Simulation summary

formula, symmetry, system, observed, theory, remark, result
Ba3Mg2Sb4, C2/m, -, -, r2SCAN+rVV10, -, rms displacement along one axis at 298 K (Ba) 0.113 Å; rms displacement along one axis at 298 K (Mg) 0.115 Å; rms displacement along one axis at 298 K (Sb) 0.108 Å
IrSbAs, P21/c, -, -, HSE06 with spin–orbit coupling, -, "undoped conductivity over relaxation time (best conducting, 600 K) 0.00012 ×10¹⁸ per Ω m s; undoped conductivity over relaxation time (best conducting, 900 K) 0.013 ×10¹⁸ per Ω m s; undoped conductivity over relaxation time (second, 600 K) 6.9e-05 ×10¹⁸ per Ω m s; undoped conductivity over relaxation time (second, 900 K) 0.0080 ×10¹⁸ per Ω m s; undoped conductivity over relaxation time (third, 600 K) 4e-05 ×10¹⁸ per Ω m s; undoped conductivity over relaxation time (third, 900 K) 0.0053 ×10¹⁸ per Ω m s"
ScMg4Cu5, "P4/mmm, No. 123", -, -, DFT (r2SCAN), -, states at the Fermi level 0.37 per eV per atom
V2AgPd5, "I4/mmm, No. 139", -, -, PBEsol+DMFT, not the ground state, largest lasting moment of a d shell in the paramagnet 2.248 μB; largest instantaneous moment of a d shell 2.717 μB
Sr2MnRh2, "Immm, No. 71", -, -, DFT (r2SCAN), -, shear modulus 26.6 GPa; Young's modulus 69.8 GPa; Poisson ratio 0.31; density 6.26 g/cm³; hydrostatic bulk modulus 62.1 GPa; universal anisotropy index 0.32
RbCrBr3, "P-1, No. 2", -, -, hybrid DFT (HSE06), -, calculated band gap 2.81 eV
CuZnAl, Pnma, -, -, DFT (r2SCAN), -, wavelength (dip in reflectance) 490 nm; reflectance (dip in reflectance) 55 %
Mg2Er/4H-SiC (000-1) stack, -, -, -, r2SCAN with HSE06 band edges, this method failed its lab check; 4f levels left out, electron barrier 1.53 eV; hole barrier 1.61 eV
C13H18N4O3, C2/c, -, -, r2SCAN+rVV10, -, "electrons per atom (filled shells, C 2p) 2.7; band centre from the valence band top (filled shells, C 2p) -5.00 eV; electrons per atom (filled shells, H 1s) 0.6; band centre from the valence band top (filled shells, H 1s) -5.92 eV; electrons per atom (filled shells, O 2p) 5.0; band centre from the valence band top (filled shells, O 2p) -3.24 eV"
YNi4Sn6, "I-42m, No. 121", -, -, DFT (r2SCAN), -, lattice constant a 6.763 Å; lattice constant c 9.331 Å; density 8.062 g/cm³; mean distance to the nearest neighbour 2.585 Å; shortest distance between two atoms 2.515 Å
LaIrGa, "P63/mmc, No. 194", -, -, DFT (r2SCAN), -, interband ε2 (3 eV) 14; interband ε2 (5 eV) 7.0
TiTaCr4, "F-43m, No. 216", "neutral vacant Cr site, 24-atom cell", -, DFT (LDA), -, density of states within about 0.4 eV of the Fermi level 0.907 states/eV per atom
Mn2Si3O8, "P2221, No. 17", -, -, hybrid DFT (HSE06), -, calculated least direct gap 2.18 eV
PtSi, "R-3m, No. 166", -, "PtSi (Pnma): plasma energy = 3.69 eV (film, IR ellipsometry)", DFT (r2SCAN), -, unscreened plasma energy of free electrons 7.74 eV; least unscreened plasma energy over polarisations 7.10 eV; lowest plasmon 18.84 eV; plasmonic quality −ε1/ε2 at 633 nm 0.53; sunlight absorbed by an opaque piece 31 %; daylight through a 10 nm film 31 %
C4H12N18O4Zn, P21/c, -, -, r2SCAN+rVV10, -, mean Bader charge (Zn) 1.39 e; mean Bader charge (C) 1.62 e; mean Bader charge (O) -1.25 e; mean Bader charge (N) -0.56 e; mean Bader charge (H) 0.61 e
Sc3CoAl4, "Im-3m, No. 229", -, -, MS-B86bl, -, density of states within about 0.4 eV of the Fermi level 0.788 states/eV per atom; spin polarisation near the Fermi level -32.68 %; largest spin moment on one atom 1.873 μB
Fm-3m Cu(110) on I4/mmm Pt2Si(101), -, -, -, r2SCAN+rVV10, -, work of separation 3.38 J/m²; shortest distance across 2.36 Å; contact potential -0.59 eV
film of rhombohedral RbYS2 (10-14) on rhombohedral AlF3 (11-20), -, -, -, r2SCAN+rVV10, -, work of separation 0.58 J/m²; shortest distance across 2.31 Å; interface dipole -1.84 eV
Sb4Se3Te3, "Cm, No. 8", -, -, HSE06+D3, -, lattice constant a 20.26 Å; lattice constant b 4.128 Å; lattice constant c 7.157 Å; density 6.186 g/cm³; mean distance to the nearest neighbour 2.889 Å; β of the conventional cell 96.86 °
Sr2Mn3Sb2O2, "I4/mmm, No. 139", -, -, DFT (r2SCAN), -, shear modulus 40.7 GPa; Young's modulus 99.6 GPa; Poisson ratio 0.22; density 5.70 g/cm³; hydrostatic bulk modulus 58.3 GPa; universal anisotropy index 0.24
BaCa2LaNi, P4/mmm, -, -, optB88-vdW, doubtful: it includes the strain energy of another functional's geometry, formation energy -0.12 eV/atom
Hf2TiPd4As4, Pm, -, -, r2SCAN with spin–orbit coupling, "The undoped crystal's own electrons and holes change the coefficient by 10 μV/K or more up to 10²⁰ per cm³ at 300 K, up to 10²¹ at 600 K and up to 10²¹ at 900 K, and the second set's often at heavier doping and lower temperature too. Those values hang on the overlap, and on giving electrons and holes the same relaxation time. r2SCAN can close a real gap. HSE06 gives these bands no gap", undoped Seebeck coefficient with scattering by density of states (300 K) 18 μV/K; undoped Seebeck coefficient with scattering by density of states (600 K) 26 μV/K; undoped Seebeck coefficient with scattering by density of states (900 K) 33 μV/K
VRuCoCd, "P4mm, No. 99", -, -, PET-OMat-S (machine-learned potential), -, elastic constant C44 76.74 GPa; Poisson's ratio (Hill average) 0.315; longitudinal speed of sound in a polycrystal 5.031 km/s; transverse speed of sound in a polycrystal 2.617 km/s; elastic Debye temperature 358.1 K
Ta2ZrCN2, "P3m1, No. 156", -, -, DFT (r2SCAN), -, formation energy -1.16 eV/atom
TcO2F3, "P-1, No. 2", -, -, r2SCAN+rVV10, -, formation energy -1.92 eV/atom
LaMnSi3, "I4mm, No. 107", -, -, DFT-PBEsol, without LO-TO splitting, highest zone-center phonon 408 cm-1
Pd3InP, P1, -, -, DFT (r2SCAN), -, unscreened plasma energy of free electrons 3.17 eV; least unscreened plasma energy over polarisations 2.73 eV; lowest plasmon 13.49 eV; plasmonic quality −ε1/ε2 at 633 nm 0.16; sunlight absorbed by an opaque piece 42 %; daylight through a 10 nm film 28 %
CV2, -, "slab cut parallel to the (110) plane, about 7 Å thick, with Ti for the outermost V", -, hybrid DFT (HSE06), -, calculated band gap 0.00 eV
TlPO3, P-421c, -, -, DFT (r2SCAN), -, mean Bader charge (Tl) 0.84 e; mean Bader charge (P) 3.85 e; mean Bader charge (O) -1.56 e
Co3Ta2Se8, "Pbam, No. 55", -, -, DFT (r2SCAN), -, states at Fermi level with spin-orbit coupling 0.20 per eV per atom
C5H3Cl2HgI2N, C2/c, -, -, r2SCAN+rVV10 shifted to the HSE06 gap, -, refractive index at 589 nm (at 8° from c) 1.95; refractive index at 589 nm (along b) 2.03; refractive index at 589 nm (nearly perpendicular to the bc plane) 2.18
Ta2Co3Al3, "P4mm, No. 99", -, -, MACE-MPA-0 (machine-learned potential), without LO-TO splitting, highest zone-center phonon 346 cm-1